Simulation summary

With PBEsol, we obtain for PbS (P63/mmc) a computed smallest direct gap of 1.284 eV. As measured, PbS (rocksalt, Fm-3m) has a smallest direct gap of 0.41 eV (300 K).

With GW (G₀W₀@PBE), we obtain for gallium monoarsenide (GaAs) (-1.2% uniaxial strain along [110]) a computed smallest direct gap of 1.192 eV. In experiments on unstrained GaAs (F-43m), the band gap is 1.4 eV (300 K).

Calculations on stishovite (SiO2) (P42/mnm) (at 2 GPa) with PBEsol yield a computed smallest direct gap of 5.477 eV. In the lab, SiO2 (P42/mnm) at ambient pressure shows an optical gap of 8.75 eV (single crystal, 290 K, optical absorption threshold).

With PBEsol, we obtain for hexagonal MoWS₂Se₂ (P6̄m2, #187) a computed smallest direct gap of 0.666 eV. Experimentally, MoWS2Se2 (alloy, P63/mmc) has an optical gap of 1.74 eV (nanostructure, UV-Vis absorbance).

Calculations on cinnabar (mercury(II) sulfide) with HSE06 yield a computed smallest direct gap of 1.849 eV. In the lab, it shows a band gap of 2.0 eV (red form).

Calculations on rhombohedral rubidium potassium tin oxide RbKSn₂O₃ (R3̄m, #166) (+1% biaxial strain in the (0001) plane) with LDA (VWN) yield a computed smallest direct gap of 0.971 eV.

With r²SCAN, we obtain for NaNO2 (Imm2) (+1.5% shear strain between [010] and [100]) a computed smallest direct gap of 2.955 eV. In experiments on unstrained NaNO2 (Imm2), the optical gap is 3.14 eV (single crystal, 298 K, approximate, optical absorption edge).

With HSE06@PBE, we obtain for monoclinic Zn₈Se₂Te₃S₃ (Pm, #6) a computed smallest direct gap of 1.711 eV.